Simulation summary

C15 TiFe2 (Fd-3m) / PBE / largest atomic moment: 1.77 μB / magnetisation: 0.85 T / size of the spin polarisation at Fermi level: 8 % / lead of parallel spins over the best other order: 40 meV per magnetic atom [measured: TiFe2 (P63/mmc): ordered moment = 1.4 μB (for Fe, the largest, on the 6h site, at 4 K)]
CHf<sub>2</sub>N (R3m, No. 160) / r2SCAN / lattice constant a: 3.509 Å / lattice constant c: 17.07 Å / density: 10.48 g/cm³ / mean distance to the nearest neighbour: 2.133 Å
F<sub>3</sub>SnTl (Cc, No. 9) / rev-vdW-DF2 / volume: 19.9 Å³ per atom
AlCu<sub>2</sub>Ti (P4mm, No. 99) / PBEsol / energy of formation: -0.21 eV per atom
Ti2ON (I41/amd) / PBE / energy of formation: -2.05 eV per atom
LiSrWN3 (Cc) / r2SCAN / volume: 15.2 Å³ per atom
FeO<sub>6</sub>Pb<sub>2</sub>Ta (C2/m, No. 12) / r²SCAN+U / density: 7.90 g/cm³ / energy above competing phases: 28 meV/atom
LaPt (Pnma, No. 62) / r2SCAN / density: 10.98 g/cm³ / energy above competing phases: -74 meV/atom / cohesive energy: 6.08 eV/atom / states at Fermi level: 0.54 per eV per atom